DFT results

WMoS3Se [Cm], sheet, 1 layer / vdW-DF-cx (remark: doubtful) / surface electron affinity: 4.11 eV
Cs<sub>3</sub>Rb(O<sub>2</sub>)<sub>2</sub> [C2] / DD-r2SCANH with spin-orbit coupling / computed band gap E<sub>g</sub>: 5.09 eV
wurtzite AlN [P63mc], +1.2% uniaxial strain along [1-100] / DFT (PBEsol) / mean atomic volume: 10.5 Å³/atom [measured: unstrained AlN (P63mc): volume = 10.43 Å³/atom (diffraction)]
EuSnCl<sub>4</sub> [P4/mmm] / the Hubbard-I limit (on PBEsol, with multiplets scaled to measurement) / f-ion valence in the Hubbard-I approximation: 2
W<sub>2</sub>S<sub>3</sub>Se [C2/m], nanosheet, 1L / CHGNet 0.3.0+D3(BJ) (machine-learned potential) / cleaving energy: 0.51 J/m^2
antifluorite Na<sub>2</sub>S [Fm-3m], -1.5% equibiaxial strain in (110) / PBEsol on HSE06 bands with spin–orbit coupling / μ<sub>n</sub> (directional avg., T = 300 K): 90.34 cm²/Vs / directionally averaged electron mobility in the plane of the applied strain at room temperature: 90.31 cm²/Vs / μ<sub>n</sub> (300 K, normal to strain plane): 90.41 cm²/Vs
Sr<sub>4</sub>Co<sub>4</sub>O<sub>9</sub> [P2/m] / r2SCAN+U / mass density: 4.97 g/cm³ / energy relative to competing phases: 81 meV per atom
Sb<sub>4</sub>SeTe<sub>5</sub> [P2/m], nanosheet, 2-layer-thick film / MACE-MPA-0+D3(BJ) (machine-learned potential) / cleaving energy: 0.48 J/m^2